| Compound | Symmetry | Case | Functional | Remark | Result | observed |
|---|---|---|---|---|---|---|
| delafossite AlAgO2 | R-3m, No. 166 | hole transport | PBEsol on HSE06 bands | The mobility isn't shown to be converged with the carriers' mesh of wavevectors; The power factor isn't converged with the carriers' mesh of wavevectors | effective DOS at 300 K 68 ×10¹⁹ per cm³; modeled Seebeck coefficient at a carrier concentration of 1 × 10¹⁸ cm⁻³ and 300 K 700 μV K⁻¹; modeled maximum power factor at 300 K 53 μW/(cm K²); optical dielectric constant 5.10; low-frequency dielectric constant ε(0) 9.7; highest phonon energy ħω_max 98 meV | - |
| PrIr3B2 | P6/mmm | - | r2SCAN | - | stiffness matrix element C11 445 GPa; stiffness matrix element C12 116 GPa; stiffness matrix element C13 236 GPa; stiffness matrix element C33 218 GPa; stiffness matrix element C44 134 GPa | - |
| GaLiS2 | P-4m2, No. 115 | - | PBEsol | - | elastic stiffness constant C33 68.18 GPa; elastic stiffness constant C44 21.91 GPa; ν_H 0.312; longitudinal wave velocity of the polycrystalline aggregate 5.154 km s⁻¹; shear sound speed (polycrystalline) 2.697 km s⁻¹; Debye temperature Θ_D from the average sound velocity 333.9 K | - |
| AlNiCoNb | F-43m, No. 216 | uniaxial strain ∥ [111]: +2%, transverse dimensions constant | PBEsol+DMFT | - | maximum long-time d-shell magnetic moment in the paramagnetic phase 0.500 Bohr magnetons; largest unscreened (instantaneous) d-shell local moment 1.725 Bohr magnetons; ratio of the quasiparticle effective mass to the band mass 1.592 | - |
| (0001)-oriented InPtTb surface | P-62m, No. 189 | top layer Tb3Pt, then Pt2In3 and, on the other side, top layer Pt2In3, then Tb3Pt | r2SCAN | - | surface energy γ̄ (mean of top and bottom surfaces) 1.38 J m-2; average tensile surface stress (τ_11 + τ_22)/2 1.1 N/m | - |
| TaHfMg2N4 | P2/m, No. 10 | - | vdW-DF-cx | - | density of states within about 0.2 eV of the Fermi energy 0.199 states/eV per atom | - |
| bromellite (BeO) | - | F substituting for O neighboring a H interstitial defect | HSE06 | some electrons of F_O–H_i(-4) may be the host's own; F_O–H_i(-4) may not be converged | (2-/4-) charge transition level above the VBM 9.06 eV; (2-/4-) charge transition level below the CBM 0.52 eV | - |
| Ni9Y2Ca | R3m, No. 160 | - | r2SCAN | - | DOS at E_F 0.71 per eV per atom | - |
| AlF3(0001) (R-3c) on top of Y2SiO5(11-1) (C2/c) | - | - | r2SCAN+rVV10 | - | work of separation W_sep 1.79 J m-2; minimum interfacial distance 1.74 angstrom; dipole-induced potential shift at the interface 3.14 eV | - |
| β-oxygen (O) | - | under 1 GPa pressure | HSE06+D3 | doubtful: the pseudopotential, basis or grid may have caused an error | unit-cell parameter a 3.256 angstrom; lattice parameter c 10.78 angstrom; mass per unit volume 1.610 g/cc; change in cell volume -13.68 % | O2 (β, R-3m) at ambient pressure: a = 3.307, c = 11.256 Å, density 1.495 g/cm³ (crystallographic) |
| C13H10CuN2O6 | P-1, No. 2 | - | r2SCAN+rVV10 | - | volume 9 Å³/atom | - |
| AgBa2GeSi2 | Fmmm, No. 69 | - | r2SCAN | - | worst-axis ρ_0λ 218 ×10⁻¹⁶ Ω m² | - |
| AlGaAg2S4 | I-4, No. 82 | - | r2SCAN | - | hole effective mass in the ab plane 1.7 m_e; m*_h,∥c 1.5 m_e | - |
| AlPOSe3 | P1, No. 1 | - | r2SCAN | - | lowest zone-center optical phonon frequency (negative if imaginary) 54.29 1/cm; mean high-frequency relative permittivity 4.765; direction-averaged n(0) 2.183 | - |
| RbHSO4 | Pc, No. 7 | H vacancy, 2a site (0.0, 0.43, 0.3), most favorable growth conditions for the defect | r2SCAN with HSE06 band edges | further charges may be stable | formation energy E_f of the defect with charge 0 for a Fermi level at the top of the valence band 0.39 eV; formation energy E_f of the defect with charge -1 for a Fermi level at the top of the valence band 3.44 eV | - |
| 1L ZrSe3 supported on Bi(01-12) | - | - | r2SCAN+rVV10 | the sheet didn't stay whole | W_ad (unrelaxed) 0.554 J m-2; work function Φ of the contact 4.188 eV | - |
| AlCuRu | P4/nmm, No. 129 | - | SevenNet-0 (machine-learned potential) | - | incompressibility 182 GPa | - |
| La2IrAuGa | P21/m | - | r2SCAN | - | theoretical band gap with SOC 0.00 eV | - |
| β-HgS | - | negative charge carriers (e⁻) | r2SCAN with spin–orbit coupling | The undoped crystal's own electrons and holes change the coefficient by 10 μV/K or more up to 10¹⁸ per cm³ at 300 K, up to 10¹⁹ at 600 K and up to 10¹⁹ at 900 K, and the second set's often at heavier doping and lower temperature too. Those values hang on the gap, and on giving electrons and holes the same relaxation time. r2SCAN usually makes a gap too narrow. HSE06 gives these bands a gap of 0.37 eV | maximum PF/τ at 300 K 0.78 ×10¹⁰ W/(m K² s); maximum PF/τ at 600 K 2.2 ×10¹⁰ W/(m K² s); maximum PF/τ at 900 K 4.7 ×10¹⁰ W/(m K² s) | - |
| Cs3Ge2Br5Cl2 | I4/mmm, No. 139 | - | r2SCAN+rVV10 shifted to the HSE06 gap | - | static refractive index n(0) 2.30; optical dielectric constant 5.31; RI at 589 nm 2.71; long-wavelength birefringence 0.389; birefringence value (Δn) at λ = 589 nm 0.775; lowest photon energy with direct absorption coefficient α_dir ≥ 1 μm⁻¹ 1.41 eV | - |
| SnSc6Ge2Se3 | C2/m, No. 12 | - | r2SCAN | - | absorptive part ε_2 of the interband dielectric function averaged from 800 to 2500 nm 17 | - |
| ZnMg5Te6 | P-31m, No. 162 | - | r2SCAN | - | E_mix (ref. MgTe and ZnTe, both P63/mmc) 11.90 meV atom⁻¹ | - |
| CaNaRb2Br5 | Cmc21, No. 36 | - | r2SCAN+rVV10 shifted to the HSE06 gap | - | refractive index for 589 nm light polarised parallel to the a-axis 1.72; refractive index n_b at 589 nm 1.72; refractive index along the c axis at 589 nm 1.71 | - |
| Nb3Rb2F9 | C2/m, No. 12 | - | HSE06 | - | theoretical energy gap 2.2 eV | - |
| Mg4CsAs3 | P4/mmm, No. 123 | neutral As vacancy (8-fold site), 32-atom host supercell, chemical potentials taken from the elemental phases | SevenNet-l3i5 (machine-learned potential) | - | defect formation enthalpy ΔH_f 2.7 eV | - |
| GeSe | Pmmn, No. 59 | - | r2SCAN | - | shear modulus G 20.0 GPa; E-modulus 47.9 GPa; Poisson's coefficient ν 0.20; mass per unit volume 5.30 g/cc; bulk modulus 17.6 GPa; universal anisotropic index 9.0 | GeSe (Pnma): density 5.6 g/cm³, bulk modulus 37.9 GPa |
| AgLa2P2O | C2/m, No. 12 | Cl substituting for O | r2SCAN with HSE06 band edges | further charges may be stable | (+/0) charge transition level above the VBM 0.57 eV; (+/0) charge transition level below the CBM 0.01 eV | - |
| InZn2Sc2 | Cmmm, No. 65 | - | r2SCAN | - | plasma energy 4.49 eV; √⟨v_F²⟩ 4.45 ×10⁵ m/s; product of electrical resistivity ρ and carrier mean free path λ 11.5 ×10⁻¹⁶ Ω m²; minimum plasma frequency 3.99 eV; maximum Drude plasma frequency 5.06 eV; product of resistivity and electron mean free path along the most favourable axis 9.28 ×10⁻¹⁶ Ω m² | - |
| InY3O | Pm-3m, No. 221 | - | PBEsol | - | ν_H 0.253; longitudinal wave velocity of the polycrystalline aggregate 5.064 km s⁻¹; shear sound speed (polycrystalline) 2.912 km s⁻¹; Debye temperature Θ_D from the average sound velocity 348.9 K | - |
| BiCa4Te2I | I4/mmm, No. 139 | - | HSE06 | - | enthalpy of formation -1.6 eV per atom | - |
| Gd2ZrO5 | P21/c | - | HSE06 | - | theoretical smallest direct gap 5.53 eV; theoretical band gap with SOC 5.53 eV; mass per unit volume 7.30 g/cc; decomposition energy (negative if stable) 39 meV atom⁻¹ | - |
| wolframite-type NbScO4 | - | Ca substituting for Sc, on 1 of 4 sublattice sites | r2SCAN+D3(BJ) | - | substitutional energy 4.3 eV | - |